Q: What does GW (G₀W₀@PBE) give for ScAlN2 (P-4m2) (-1.6% biaxial strain in the (001) plane) (remark: doubtful: the pseudopotential, basis or grid may have caused an error)?
A: The computed minimum vertical band gap is 4.257 eV.

Q: What does DFT-LDA give for zinc-blende AlAs (F-43m)?
A: The computed minimum vertical band gap is 1.769 eV.
When it is measured, the smallest direct gap is 3.14 eV (zincblende, 300 K, transmission).

Task: estimate the DFT (PBEsol) result for spinel cadmium aluminum sulfide (Fd-3m, cubic).
Answer: computed minimum vertical band gap 2.519 eV
As measured, CdAl2S4 (I-4) has a band gap of 3.82 eV (single crystal, 295 K, transmittance and reflectance).

Task: estimate the WC result for cristobalite-type boron orthophosphate (I-4, tetragonal).
Answer: computed minimum vertical band gap 8.009 eV

Task: estimate the DFT (PBE) result for BeHgS<sub>2</sub> (R3m, rhombohedral).
Answer: computed minimum vertical band gap 0.969 eV

Task: estimate the HSE06@PBE result for CsBr<sub>2</sub>F (P4/mmm, tetragonal).
Answer: computed minimum vertical band gap 3.155 eV

Q: What does GW (G₀W₀@PBE) give for antifluorite sodium monoxide (pressure: 5 GPa)?
A: The computed minimum vertical band gap is 4.302 eV.

Q: What does HSE06@PBE give for a (11-20) slab of PbSiC<sub>2</sub> (R3m, rhombohedral) (6.8 Å thick film) (remark: doubtful: the step to a band edge, which was taken from another method's bands, may not hold here)?
A: The computed minimum vertical band gap is 0.355 eV.

Q: What does GFN1-xTB (tight binding) give for 3C-carborundum (-2.4% biaxial strain parallel to (001))?
A: The computed minimum vertical band gap is 3.852 eV.
Experiment gives unstrained SiC (3C, F-43m) a smallest direct gap of 6.0 eV (298 K).

Q: What does HSE03 give for ZrPtSi (F-43m, cubic) (-1.5% biaxial strain parallel to (001), zero out-of-plane strain)?
A: The computed minimum vertical band gap is 2.302 eV.

Q: What does HSE06@PBE give for wurtzite zinc telluride (P6<sub>3</sub>mc, hexagonal) (-3.6% biaxial strain parallel to (0001))?
A: The computed minimum vertical band gap is 2.181 eV.
Experimentally, ZnTe (P63mc) has a band gap of 2.3 eV (nanostructure, micro-photoluminescence of single nanowires at room temperature).

Q: What does HSE06@PBE give for rocksalt strontium monotelluride (Fm-3m, cubic) (+1.6% biaxial strain parallel to (001))?
A: The computed minimum vertical band gap is 3.257 eV.
In the lab, unstrained SrTe (Fm-3m) shows a smallest direct gap of 3.6 eV (optical spectroscopy).